Values from experiment

compound & method & unit-cell volume \\
\hline
TiCl3 (P63/mcm, 8 atoms per cell, diffraction) & experiment & 198.1 Å³, or 24.77 Å³ per atom \\
Fe3Nb3C (M6C carbide, Fd-3m, 112 atoms per cell, precipitate in 18Cr-9Ni-2Nb steel, suggested formula) & experiment & 1435 Å³, or 12.81 Å³ per atom \\